formula	symmetry	system	measured	functional	remark	mean atomic volume [A^3/atom]
BaInSiF	#129	-	-	hybrid DFT (HSE06)	-	24.0
barium calcium titanium oxide (BaCaTi2O6)	#38	biaxial ε∥ = +1.5%, (010) plane	-	rigid-ion Morse (force field)	doubtful	12.4
β-indium(II) selenide	-	-1% uniaxial strain parallel to [1-100]	-	r2SCAN+D3(BJ)-ATM	-	29.7
PtPd2Al	Fmmm	-	-	DFT (r2SCAN)	-	14.7
samarium mercury tungsten oxide (SmHgW2O8)	#2	-	-	r2SCAN+rVV10	-	17.5
cesium copper hafnium sulfide (CsCuHfS3)	#11	-	-	DFT (r2SCAN)	-	24.8
sodium scandium titanium oxide (NaScTi2O6)	#146	-	-	DFT (r2SCAN)	-	11.1
Tl4La3CeSe8	R-3m	-	-	r2SCAN+rVV10	-	31.5
SrNiPtZn2 intermetallic	#63	-	-	DFT-PBEsol	-	18.1
molybdenum nitride (Mo3N4)	#221	-	-	DFT-PBEsol	-	10.3
AgV2O6	P-1	-	-	hybrid DFT (HSE06)	-	14.0
AuSn intermetallic	#63	-	AuSn (P63/mmc): volume 22.35 Å³/atom (diffraction)	DFT (r2SCAN)	-	22.1
cesium vanadium telluride (CsVTe3)	#20	-	-	PET-OMat-S (machine-learned potential)	-	37.2
lanthanum palladium oxide (La2Pd2O5)	#84	-	volume 14.05 Å³/atom (diffraction)	SCAN+rVV10	-	13.9
Zn2Si2P2SbAs	#5	-	-	DFT (LDA)	-	20.8
cesium hafnium phosphide (CsHf2P3)	#164	-	-	r2SCAN+rVV10	-	23.2